Simulation summary

When Sc₅PdPt₄ (P4/mmm, tetragonal) is calculated with r2SCAN meta-GGA, the reflection dip wavelength λ_dip is 440 nm and the reflectivity at the dip wavelength is 14 %.
When LaTeF (P6₃/mmc, hexagonal) is calculated with HSE06 with spin–orbit coupling, the undoped electrical conductivity over relaxation time along the a axis at 900 K is 0.00074 ×10¹⁸ per Ω m s and the σ_cc/τ at zero doping and T = 900 K is 0.00074 ×10¹⁸ per Ω m s.
When chalcopyrite CaGeN₂ is calculated with HSE06 hybrid DFT, the atomic volume is 13 Å3/atom.
When C2/m TaSb2(10-1) on Fm-3m Ni(110) is calculated with r2SCAN+rVV10, the ideal work of separation is 2.54 J m⁻², the d_min (film–substrate) is 2.40 Å and the contact potential V_c is 0.581 eV.
We ran HSE06 with spin–orbit coupling on holes in enargite-type copper thiophosphate and found that its absolute Seebeck coefficient S(T = 600 K) at doping level N = 1e+18 cm⁻³ is 656 uV/K, its absolute Seebeck coefficient S(T = 600 K) at doping level N = 1e+19 cm⁻³ is 459 uV/K, its absolute Seebeck coefficient S(T = 600 K) at doping level N = 1e+20 cm⁻³ is 271 uV/K and its absolute Seebeck coefficient S(T = 600 K) at doping level N = 1e+21 cm⁻³ is 125 uV/K.
When Ni2In-type MnNiGa is calculated with r2SCAN meta-GGA, the magnetic moment per atom is 1.3 Bohr magnetons per atom.
When Nb₂WMo (P4/mmm, tetragonal) is calculated with r2SCAN meta-GGA, the elastic constant C11 is 396 GPa, the elastic constant C12 is 156 GPa, the elastic constant C13 is 156 GPa, the elastic constant C33 is 395 GPa, the elastic constant C44 is 59.7 GPa and the elastic constant C66 is 61.6 GPa.
We ran r2SCAN meta-GGA on Nb5Si3 on Si(111), with segregated Te and found that its interfacial energy γ is 1.41 J m⁻².
We ran r2SCAN+rVV10 on Mo(110) deposited on Mg₂SiO₄(100) and found that its interfacial distance is 2.33 Å.
We ran HSE06 hybrid DFT on Cd₅OTe₄ (I4̄m2, tetragonal) (-3.6% uniaxial strain parallel to [001]) and found that its theoretical lowest direct bandgap is 1.425 eV.
We ran r2SCAN meta-GGA on CaFe₄Ga₈ (I4/mmm, tetragonal) and found that its partial DOS of Ca 3d states at E_F per eV and Ca atom is 0.26, its partial DOS of Fe 3d states at E_F per eV and Fe atom is 0.98, its partial DOS of Ga 4s states at E_F per eV and Ga atom is 0.043 and its partial DOS of Ga 4p states at E_F per eV and Ga atom is 0.17.
We ran r2SCAN+rVV10 on ZnSnSbAs (Cc, monoclinic) (T/K = 600) and found that its cubic anharmonic force as a percentage of the harmonic force at classical thermal displacements is 26, its percent of heat-carrying phonon scattering due to four-phonon processes is 18 and its percentage contribution of tunneling to thermal conductivity is 3.
When BaCaCdCl6 (P-31c) is calculated with r2SCAN+rVV10, the formation energy relative to the convex hull is 48 meV atom⁻¹, the cohesive energy (E_coh) is 3.89 eV per atom and the volumetric mass density is 3.08 g cm⁻³.
When a KNbO₃/BaₓCa₁₋ₓTiO₃ (x = 0.5) heterostructure, strained to KNbO₃ (001) is calculated with a dielectric-dependent hybrid with spin–orbit coupling, the valence band discontinuity ΔE_v (positive if higher in KNbO₃) is -0.110 eV, the theoretical band gap E_g of KNbO₃ is 2.889 eV and the theoretical band gap E_g of Ba₀.₅Ca₀.₅TiO₃ is 3.294 eV.
We ran r2SCAN+rVV10 on C₅H₅AgN₂O₂ (P2₁/c, monoclinic) and found that its shortest C–H bond length is 1.08 Å, its shortest C–O bond length is 1.26 Å, its shortest C–N bond length is 1.32 Å and its shortest Ag–N bond length is 2.14 Å.
When CaTiPt2Al (I-4m2) is calculated with r2SCAN meta-GGA, the real part of the dielectric function at 633 nm is 5.5 and the Im(ε) at 633 nm is 17.
When TbTmGeCl₂ (P3m1, trigonal) is calculated with r2SCAN+rVV10, the shortest Tm–Cl bond length is 2.78 Å, the shortest Tm–Ge bond length is 2.80 Å and the shortest Tb–Cl bond length is 2.81 Å.
When LaCuSb₂ (P4/nmm, tetragonal) is calculated with r2SCAN meta-GGA, the ω_p is 4.8 eV, the RMS Fermi speed is 0.75 ×10⁶ m/s, the logarithmic moment ω_ln of the Eliashberg function is 8.5 meV, the coupling-weighted RMS phonon energy is 11 meV, the electron-phonon coupling constant λ times mean square phonon energy is 65 meV² and the median phonon energy weighted by α²F(ω)/ω is 10 meV.
When zirconium replacing silicon (Zr_Si) in alpha-quartz silica is calculated with HSE06 hybrid DFT (remark: shallow levels aren't counted), the highest stable charge state is 0 e and the lowest stable charge state q_min is -1 e.
We ran r2SCAN meta-GGA on CaYCu₂ (Amm2, orthorhombic) and found that its modulus of elasticity in shear is 15.9 GPa, its Young's modulus is 43.3 GPa, its Poisson ratio (ν) is 0.36, its volumetric mass density is 4.75 g cm⁻³, its bulk modulus −V(∂P/∂V) is 49.4 GPa and its universal anisotropic index is 2.0.
When (NH4)2NaGaF6 (Fm-3m) is calculated with r2SCAN meta-GGA, the Ga 4s orbital occupancy per atom is 0.4, the band center ε_4s − E_VBM of occupied Ga states is -4.38 eV, the Ga 4p orbital occupancy per atom is 0.5, the band center ε_4p − E_VBM of occupied Ga states is -2.43 eV, the N 2p orbital occupancy per atom is 4.2 and the band center ε_2p − E_VBM of occupied N states is -5.54 eV.
When Magnéli phase V₅O₉ is calculated with DFT (PBE), the E_form is -2.3 eV per atom. Experiment gives it a formation enthalpy of -3393 kJ/mol, or -2.512 eV/atom (powder, 298.15 K, combustion calorimetry).
We ran r2SCAN+rVV10 on Cd3In2Se6 (R3) and found that its band center ε_4p − E_VBM of occupied Se states is -2.01 eV.
We ran r2SCAN meta-GGA on Hf₃Zn₄Ga₂ (C2/m, monoclinic) and found that its 400–700 nm absorption cross section per volume of a sphere in water in the small-particle limit is 14 μm²/μm³ and its 700–1350 nm absorption cross section per volume of a sphere in water in the small-particle limit is 5.4 μm²/μm³.
We ran DFT-LDA on ZrSn₂S₅Se (P3m1, trigonal) (-0.8% (0001) biaxial strain) and found that its atomic volume is 22 Å3/atom.
When C4H14F2CoN2O6 (P21/c) is calculated with DFT (PBEsol), the bulk modulus is 24 GPa.
When the RbCaCO₃F(112̄0) surface (P6̄m2, hexagonal) (5.1 Å slab) is calculated with HSE12, the valence band maximum below the vacuum level is 7.0 eV.
We ran SevenNet-0 (machine-learned potential) on InBiS₂ (C2/m, monoclinic) (P = 6 GPa) and found that its atomic volume is 23 Å3/atom.
When nickel replacing zinc (Ni_Zn) in Cd₂ZnS₃ (Imm2, orthorhombic) is calculated with HSE06 hybrid DFT, the acceptor ionization energy (−1/0) is 2.31 eV and the (−1/0) level's depth below the conduction band minimum is 0.05 eV.
We ran r2SCAN with HSE06's shift on amorphous (SiO₂)₀.₆₇(CaO)₀.₂₄₉(B₂O₃)₀.₀₈₁ (remark: a learned potential made the glass) and found that its theoretical E_g (Tauc) is 6.795 eV and its refractive index n at λ = 633 nm is 1.543.
When CoNi6Pd (P4/mmm) is calculated with r2SCAN meta-GGA, the absolute value of the nuclear quadrupole coupling constant of palladium is 10.7 MHz and the highest zero-field quadrupole resonance frequency of the Pd nuclei is 3.20 MHz.
We ran r2SCAN+U on SrCu₂(SeO₃)₂Cl₂ (P2₁, monoclinic) and found that its main component V_zz of the EFG tensor at Sr is -4.57 ×10²¹ V/m², its asymmetry parameter of the electric field gradient at Sr is 0.29, its absolute value of the nuclear quadrupole coupling constant of strontium is 33.7 MHz and its highest zero-field quadrupole resonance frequency of the Sr nuclei is 5.58 MHz.